Simulation summary

With GGA-PBEsol, we obtain for cubic intermetallic MoNiAl₂ in #225 a minimum optical phonon frequency ω_min at the Γ point (imaginary modes negative) of 183.5 1/cm, a coefficient of linear expansion at room temperature averaged over the three principal axes of 10.95 ppm/K, a mode-averaged Grüneisen parameter at room temperature of 1.939, a Cp at room temperature of 93.52 J/(mol K) and an absolute entropy at 298.15 K of 112.16 J/(mol K). As measured, AlP (F-43m) has a linear thermal expansion coefficient of 4.5 10⁻⁶/K (300 K), a heat capacity of 42.2 J/(mol K) (300 K) and a standard entropy of 47 J/(mol K) (zinc blende, 298 K). With PET-OMAD-S (machine-learned potential), we obtain for zinc blende AlP in #216 a coefficient of linear expansion at room temperature averaged over the three principal axes of 2.831 ppm/K, a mode-averaged Grüneisen parameter at room temperature of 0.419, a Cp at room temperature of 41.48 J/(mol K) and an absolute entropy at 298.15 K of 43.02 J/(mol K). With PET-MAD, anharmonic (SCPH), on a structure that the potential relaxed and DFT didn't, we obtain for tetragonal barium tin telluride BaSn₄Te₅ in #87 (temperature: 600) a SCPH phonon free energy at 600 K using a machine learning interatomic potential of -280.1 meV/atom, a S_vib (600 K, SCPH, MLIP) of 693 J/(mol K) and an onset temperature of phonon stability (SCPH, ML potential) of 430 K. As measured, CsH (Fm-3m) has a heat capacity of 40.6 J/(mol K) (298 K). With GGA-PBE, we obtain for NaCl-type CsH (remark: doubtful) a coefficient of linear expansion at room temperature averaged over the three principal axes of 44.68 ppm/K, a mode-averaged Grüneisen parameter at room temperature of 1.200, a Cp at room temperature of 43.18 J/(mol K) and an absolute entropy at 298.15 K of 74.30 J/(mol K). With GGA-PBEsol, we obtain for Nowotny–Juza LiZnP a minimum optical phonon frequency ω_min at the Γ point (imaginary modes negative) of 236.1 1/cm, a coefficient of linear expansion at room temperature averaged over the three principal axes of 14.98 ppm/K, a mode-averaged Grüneisen parameter at room temperature of 1.345, a Cp at room temperature of 66.12 J/(mol K) and an absolute entropy at 298.15 K of 73.44 J/(mol K). When InS (Pnnm) is measured, the standard entropy is 67 J/(mol K) (298.15 K). With PBEsol, harmonic, we obtain for tetragonal indium sulfide InS in #84 (element: In) a PBEsol first phonon gap edge ratio (upper/lower, 1 if gapless) of 1.34, a phonon zero-point energy (ZPE) with the PBEsol functional of 31.1 meV/atom, a vibrational contribution to the entropy at T = 298 K from DFT-PBEsol of 75.2 J/(mol K), a PBEsol indium phonon band center of 115 1/cm, an indium mean force constant ⟨F⟩ calculated with PBEsol of 131 N/m and an In RMS thermal displacement per Cartesian direction at 0 K from PBEsol of 0.0453 Å. Calculations on TiSiAs in P4/nmm with a learned potential, harmonic, on a structure that the potential relaxed and DFT didn't yield an upper-to-lower edge frequency ratio of the lowest phonon band gap (machine-learning potential, 1 if no gap) of 1, a vibrational zero-point energy calculated with a machine learning force field of 44.3 meV/atom and a vibrational contribution to the entropy at T = 298 K (ML potential) of 74.7 J/(mol K). Calculations on orthorhombic lithium molybdenum fluoride LiMoF₄ in #65 with harmonic phonons (r²SCAN+U, with PBE+U's Born charges) yield a r2SCAN+U top-to-bottom frequency ratio of the first phonon gap (1 if gapless) of 1, a zero-point vibrational energy (ZPVE) calculated with r2SCAN+U of 53.7 meV/atom, a vibrational entropy at 298 K (r2SCAN+U) of 138.6 J/(mol K) and a vibrational heat capacity Cv at 298 K from r2SCAN+U harmonic phonons of 124.8 J/(mol K). Experimentally, MnO (manganosite, Fm-3m) has a standard entropy of 59.7 J/(mol K) (298 K). Experimentally, MnO (rock-salt, Fm-3m) has a heat capacity of 44.1 J/(mol K) (298 K). With PET-OMat, harmonic (on a structure that the potential relaxed and DFT didn't), we obtain for tetragonal manganese oxide MnO in #136 an upper-to-lower edge frequency ratio of the lowest phonon band gap (machine-learning potential, 1 if no gap) of 1.02, a vibrational zero-point energy calculated with a machine learning force field of 52.8 meV/atom, a vibrational contribution to the entropy at T = 298 K (ML potential) of 47.2 J/(mol K) and a lattice specific heat Cv at 298 K (harmonic phonons, ML potential) of 41.8 J/(mol K). With PET-OMAD-S (machine-learned potential), we obtain for Pt2CuAl in P4/mmm a minimum optical phonon frequency ω_min at the Γ point (imaginary modes negative) of 97.99 1/cm, a coefficient of linear expansion at room temperature averaged over the three principal axes of 9.763 ppm/K, a mode-averaged Grüneisen parameter at room temperature of 2.029, a Cp at room temperature of 95.52 J/(mol K) and an absolute entropy at 298.15 K of 136.60 J/(mol K). Measurements on AlN (P63mc) at ambient pressure find a linear thermal expansion coefficient of 4.3 10⁻⁶/K (ceramic, 298 to 673 K, 99.8% pure), a linear thermal expansion coefficient of 4.2 10⁻⁶/K (along c, 293 to 1073 K) and a heat capacity of 30.2 J/(mol K) (ceramic, 300 K). Measurements on AlN (hexagonal, P63mc) at ambient pressure find a linear thermal expansion coefficient of 5.27 10⁻⁶/K (in the basal plane, 293 to 1073 K). Calculations on w-AlN (under 5 GPa pressure) with GGA-PBEsol yield a minimum optical phonon frequency ω_min at the Γ point (imaginary modes negative) of 235.3 1/cm, a coefficient of linear expansion at room temperature averaged over the three principal axes of 2.521 ppm/K, an in-plane (⊥ c) coefficient of linear thermal expansion at room temperature of 2.770 ppm/K, a linear thermal expansion coefficient parallel to the c axis at room temperature of 2.023 ppm/K, a mode-averaged Grüneisen parameter at room temperature of 0.688 and a Cp at room temperature of 29.90 J/(mol K). With GGA-PBEsol, we obtain for rhombohedral sodium scandium sulfide NaScS₂ in #166 an absolute entropy at 298.15 K of 109.80 J/(mol K). Calculations on hexagonal intermetallic Ta₃Mo₃BeSn₂ in #189 (element: Sn) with a learned potential, harmonic, on a structure that the potential relaxed and DFT didn't yield an upper-to-lower edge frequency ratio of the lowest phonon band gap (machine-learning potential, 1 if no gap) of 2.35, a vibrational zero-point energy calculated with a machine learning force field of 38.4 meV/atom, a vibrational contribution to the entropy at T = 298 K (ML potential) of 279.9 J/(mol K), a Sn phonon band center (MLIP) of 166 1/cm and a one-dimensional root-mean-square displacement of tin at 298 K (MLIP) of 0.063 Å. With GGA-PBEsol, we obtain for defect chalcopyrite HgGa2Se4 in I-4 a minimum optical phonon frequency ω_min at the Γ point (imaginary modes negative) of 49.58 1/cm, a coefficient of linear expansion at room temperature averaged over the three principal axes of 9.558 ppm/K, a mode-averaged Grüneisen parameter at room temperature of 0.675, a Cp at room temperature of 167.30 J/(mol K) and an absolute entropy at 298.15 K of 278.04 J/(mol K). With PET-OMAD-S (machine-learned potential), we obtain for pyrite-type RhSe₂ a minimum optical phonon frequency ω_min at the Γ point (imaginary modes negative) of 85.29 1/cm, a coefficient of linear expansion at room temperature averaged over the three principal axes of 10.13 ppm/K, a mode-averaged Grüneisen parameter at room temperature of 1.731, a Cp at room temperature of 72.15 J/(mol K) and an absolute entropy at 298.15 K of 101.28 J/(mol K). Measurements on SrCl2 (Fm-3m) find a linear thermal expansion coefficient of 21 10⁻⁶/K (298 K), a heat capacity of 75.6 J/(mol K) (298.15 K, evaluated compilation) and a standard entropy of 117 J/(mol K) (298 K). Calculations on fluorite-type SrCl2 in Fm-3m with DFT-LDA yield a minimum optical phonon frequency ω_min at the Γ point (imaginary modes negative) of 155.7 1/cm, a coefficient of linear expansion at room temperature averaged over the three principal axes of 19.57 ppm/K, a mode-averaged Grüneisen parameter at room temperature of 1.728, a Cp at room temperature of 73.80 J/(mol K) and an absolute entropy at 298.15 K of 109.41 J/(mol K). With GGA-PBEsol, we obtain for BaSrMg4Sb4 in C2/m a coefficient of linear expansion at room temperature averaged over the three principal axes of 13.75 ppm/K, a mode-averaged Grüneisen parameter at room temperature of 1.282, a Cp at room temperature of 242.0 J/(mol K) and an absolute entropy at 298.15 K of 384.1 J/(mol K). With PBEsol, harmonic, at constant volume, we obtain for tetragonal zirconium nitride Zr₂N in #136 a vibrational heat capacity at 298 K from PBEsol harmonic phonon calculations of 62.4 J/(mol K). Experiment gives SnSe (Pnma) a heat capacity of 51.76 J/(mol K) (298.15 K, differential scanning calorimetry) and a standard entropy of 88.7 J/(mol K) (298 K). Calculations on rock-salt SnSe in Fm-3m with PET-OMAD-S (machine-learned potential) yield a coefficient of linear expansion at room temperature averaged over the three principal axes of 22.45 ppm/K, a mode-averaged Grüneisen parameter at room temperature of 2.367, a Cp at room temperature of 51.40 J/(mol K) and an absolute entropy at 298.15 K of 96.44 J/(mol K). Calculations on monoclinic cesium sodium lithium chloride CsNaLi₃Cl₅ in #6 with a learned potential, harmonic, on a structure that the potential relaxed and DFT didn't yield an upper-to-lower edge frequency ratio of the lowest phonon band gap (machine-learning potential, 1 if no gap) of 1.18, a vibrational zero-point energy calculated with a machine learning force field of 33.8 meV/atom and a vibrational contribution to the entropy at T = 298 K (ML potential) of 342 J/(mol K). Calculations on orthorhombic strontium palladium phosphide SrPd₂P₂ in #69 with PET-OMAD-S (machine-learned potential) yield a coefficient of linear expansion at room temperature averaged over the three principal axes of 14.82 ppm/K, a mode-averaged Grüneisen parameter at room temperature of 2.219, a Cp at room temperature of 119.80 J/(mol K) and an absolute entropy at 298.15 K of 166.90 J/(mol K). With a learned potential, harmonic, at constant volume, on a structure that the potential relaxed and DFT didn't, we obtain for trigonal strontium palladium carbide Sr₂PdC₃ in #164 a lattice specific heat Cv at 298 K (harmonic phonons, ML potential) of 100.8 J/(mol K). Experimentally, CaB2O4 (Pbcn) has a heat capacity of 103.9 J/(mol K) (298 K). With a learned potential, harmonic, at constant volume, on a structure that the potential relaxed and DFT didn't, we obtain for CaB2O4 in Pbcn (element: Ca) a lattice specific heat Cv at 298 K (harmonic phonons, ML potential) of 102.2 J/(mol K). With PET-OMAD-S (machine-learned potential), we obtain for tetragonal intermetallic PdHg₂ in #123 an absolute entropy at 298.15 K of 149.97 J/(mol K).